G-phase Nb6Co16Si7 / r2SCAN / ΔHf -0.47 eV/atom
CuScSn2Se5 (Cmc21, No. 36) / r²SCAN+rVV10 / ρλ figure of merit along the worst transport axis 90.0 ×10⁻¹⁶ Ω m²
PbBr2 (P42/mnm, No. 136) / HSE06 / computed bandgap energy 3.36 eV; vs measured: PbBr2 (Pnma): optical gap = 3.93 eV (8 K, two-photon excitation spectroscopy)
C8H9BrN2O3 (P-1, No. 2) / SCAN+rVV10 (remark: doubtful: it includes the strain energy of another functional's geometry) / ΔHf -0.40 eV/atom
Ca2FeRhO6 (P21/c, No. 14) / r²SCAN+U / shortest Rh–O bond length 1.93 Å / shortest Fe–O bond length 1.97 Å / shortest Ca–O bond length 2.32 Å
Sc4IrAg2Zn (R-3m, No. 166) / PET-OMAD-S (machine-learned potential) / volume 18.1 Å³/atom
Cu5Ge2 (Cmcm, No. 63) / r2SCAN / σ_abs/V for a small spherical nanoparticle in water at λ = 400–700 nm 21 μm²/μm³ / σ_abs/V for a small spherical nanoparticle in water at λ = 700–1350 nm 1.6 μm²/μm³
Ni3Si (Fm-3m, No. 225) / PBEsol / lowest zone-centre optic mode frequency (negative when imaginary) 195.6 cm^-1
orthorhombic SrRuO3(010) deposited on orthorhombic CrB(010) / r²SCAN+rVV10 / shortest interfacial contact distance 1.79 Å
MnSb4SeS6 (C2/m, No. 12) / r²SCAN+rVV10 / C44 9.2 GPa / C55 12.6 GPa / C66 44.0 GPa / C15 -2.1 GPa / C25 0.0 GPa / C35 -1.2 GPa
Sc5GaN6 (C2/m, No. 12) / PBE0-1/3 / computed bandgap energy 2.85 eV
FrGdTe2 (R-3m, No. 166) / r²SCAN+rVV10 / net spin moment 0.00 Bohr magnetons per atom
La2Sc3 (R-3m) / r2SCAN / smallest scandium–scandium separation d_min 3.24 Å / shortest La–Sc bond length 3.45 Å
Li4Ni3Mn(PO4)4 (Pm, No. 6) / r²SCAN+U / μ_Mn 4.21 Bohr magnetons
AuPS2 (Cm, No. 8), under uniaxial strain of +2.4% in the [001] direction, other dimensions fixed / PBEsol+D3(BJ) / strain energy 2.614 meV/atom / uniaxial stress (tension positive) 1.863 GPa
Mn2TiO4 (P4322, No. 95), neutral oxygen vacancy / r²SCAN+U / total magnetic moment change ΔM upon vacancy formation 0.00 Bohr magnetons
C18H14N2O4Zn (C2/c) / r²SCAN+rVV10 / me* 6.70 m_e
Ti2Al7 (Fmmm) / r2SCAN / density ρ 3.305 g/cc / average nearest-neighbour interatomic distance 2.596 Å / lattice parameter a 5.036 Å / unit-cell edge length b 8.990 Å / lattice parameter c 12.63 Å / average distance from the Al site to its first coordination shell 2.821 Å
HoSI (Pmmn, No. 59) / r²SCAN+rVV10 / maximum phonon frequency 343 cm^-1 / highest Γ-point LO phonon wavenumber 339 cm^-1 / mean vibrational frequency 142 cm^-1 / Debye temperature from the mean lattice vibrational frequency 273 K / largest gap in the phonon spectrum 40 cm^-1 / vibrational zero-point energy 26.5 meV/atom
MgPd4Pt3 (C2/m, No. 12) / r2SCAN / ΔHf -0.26 eV/atom
tetragonal Ta2Ni(211) on rhombohedral B6P(10-11) / r²SCAN+rVV10 with HSE06 band edges (remark: this method failed a lab check: a barrier's change between two metals on one substrate) / electron injection barrier 1.42 eV / hole injection barrier 1.78 eV
Tc2P3 (C2/m, No. 12) / r²SCAN + spin-orbit coupling (remark: The undoped crystal's own electrons and holes change the coefficient by 10 μV/K or more up to 10²¹ per cm³ at 300 K, up to 10²¹ at 600 K and up to 10²¹ at 900 K, and the second set's often at heavier doping and lower temperature too. Those values hang on the overlap, and on giving electrons and holes the same relaxation time. r2SCAN can close a real gap. HSE06 gives these bands no gap) / intrinsic σ/τ along the most conductive axis at 300 K 210 ×10¹⁸ per Ω m s / intrinsic σ/τ along the most conductive axis at 600 K 210 ×10¹⁸ per Ω m s / intrinsic σ/τ along the most conductive axis at 900 K 210 ×10¹⁸ per Ω m s / undoped σ/τ along the second-best conducting axis at 300 K 110 ×10¹⁸ per Ω m s / undoped σ/τ along the second-best conducting axis at 600 K 120 ×10¹⁸ per Ω m s / undoped σ/τ along the second-best conducting axis at 900 K 120 ×10¹⁸ per Ω m s
C6H18B3Cl6N3Si3 (R3c, No. 161) / r²SCAN+rVV10 / average Bader volume of N 18.7 Å³ / average Bader volume of H 6.4 Å³ / average Bader volume of Si 4.6 Å³ / average Bader volume of B 2.4 Å³ / average Bader volume of C 14.7 Å³ / average Bader volume of Cl 33.4 Å³
CsCaI2Cl (P4/mmm, No. 123) / r²SCAN+rVV10 shifted to the HSE06 gap / n(E ⊥ c) at 589 nm 1.85 / refractive index n in the crystallographic c direction at λ = 589 nm 1.79
Ba4Se3S (R-3m, No. 166), hole carriers / r²SCAN + spin-orbit coupling / maximum power factor per unit relaxation time (PF/τ) for Seebeck magnitudes ≥ 100 μV/K at 300 K 8.7 ×10¹⁰ W/(m K² s)
kesterite-type Cu2ZnGeTe4, +1% strain applied along the [100] axis / SevenNet-l3i5 (machine-learned potential) / lowest zone-centre optic mode frequency (negative when imaginary) 50.92 cm^-1
Ag6Au3In2 (C2/m, No. 12) / r2SCAN / DOS at the Fermi level (SOC included) 0.28 per eV per atom
PuI2 (P63mc, No. 186) / r²SCAN+rVV10 / Pu-projected spin moment magnitude from a calculation with spin-orbit coupling 5.23 Bohr magnetons / total spin magnetic moment with spin-orbit coupling 5.86 μB per formula unit
zinc-blende GaP (F-43m) / HSE06+D3 / static dielectric constant κ 10.7; vs measured: static permittivity = 11.1 (cubic)
Nb4N5(001) surface (I4/m, No. 87) / RPBE / energy of adsorption of CO (GGA-RPBE) -0.67 eV
CoMn4O8 (R-3m, No. 166) / r²SCAN+U shifted to the HSE06 gap / computed energy difference ΔE (absorption onset minus band gap) 0.27 eV / absorption threshold for vertical transitions at α = 10 μm⁻¹ 2.76 eV / α_direct at λ = 589 nm 0.00 per μm / ideal solar conversion efficiency of a 0.5 micron thick PV cell without phonon-assisted absorption 12.9 %
NaSO4(001) surface (P-1, No. 2), 17.3 Å thin film / HISS / surface electron affinity (EA) 1.45 eV